Simulation summary

CsRbPbF6 [P312] by r2SCAN → energy above hull 53 meV/atom, cohesive energy 3.65 eV/atom, density 4.07 g/cm³, formation energy with spin-orbit coupling -2.561 eV/atom
stannite Cu2CdSnSe4 [I-42m] by PBE0 → lattice constant a 5.874 Å, lattice constant c 11.490 Å; vs measured: a = 5.81 Å
tetragonal thorium oxysulfide (001) on a cubic silicon(110) substrate, coincidence cell 4 by r2SCAN+rVV10 → work of separation 1.03 J/m², shortest distance across 2.26 Å
K2ThBr8 [C2/m] by r2SCAN+rVV10 shifted to the HSE06 gap → computed onset above band gap 0.53 eV, onset of direct absorption at 10 per μm 3.71 eV, direct absorption at 589 nm 0.00 per μm
Hf4NiIr [I422] by r2SCAN → cohesive energy with spin-orbit coupling 6.38 eV/atom
Ca2FeN2 [C2/m] by r2SCAN (remark: not the ground state; doubtful: the average over energy may be far from the value at the Fermi level itself, and can even change the other way) → density of states within about 0.2 eV of the Fermi level 0.202 states/eV per atom
VMnRu2 [Fm-3m] by r2SCAN + spin-orbit coupling → orbital moments (spins along a, V) -0.007 μB, orbital moments (spins along a, Mn) 0.020 μB
Cd3Zn2STe4 [R3m] by r2SCAN → lowest optical phonon at the zone centre (negative if imaginary) 22.57 cm⁻¹, mean lattice thermal conductivity at 300 K 3.923 W/(m K), lattice thermal conductivity across the c axis at 300 K 4.414 W/(m K), mean lattice thermal conductivity at 300 K with a single isotope of each element 3.991 W/(m K)
Ba2SeS [I41/amd] by r2SCAN+rVV10 → nearest neighbours (Ba–S) 3.18 Å, nearest neighbours (Ba–Se) 3.25 Å
Ti3C2Bi(0001) surface [P63/mmc] by r2SCAN → surface energy 0.49 J/m²
CsLiB2C14 [Pmm2] by r2SCAN → computed band gap 0.00 eV
(NH4)2S [Fm-3m] by r2SCAN+rVV10 → electron density of states mass 0.40 m_e, effective density of conduction states at 300 K 6.4e+18 per cm³, distance to the next conduction band 3.79 eV, hole mass 3.9 m_e, hole density of states mass 16 m_e, effective density of valence states at 300 K 1.5e+21 per cm³